Calculated properties

NaMgSb (space group P4/nmm, #129), uniaxial strain ε = -2% along [110] by PET-OMAD-S+D3(BJ) (machine-learned potential) -> average volume per atom 25 Å³/atom; vs observed: unstrained NaMgSb (P4/nmm): volume = 27.57 Å³/atom (diffraction)
Y2RuGa (space group P4/mmm, #123) by r²SCAN -> n(Y 4d) per atom summed over filled states 2.1, occupied Y 4d band centre relative to E_F -1.92 eV, n(Ru 4d) per atom summed over filled states 7.4, occupied Ru 4d band centre relative to E_F -1.60 eV, n(Ga 4s) per atom summed over filled states 1.2, occupied Ga 4s band centre relative to E_F -6.46 eV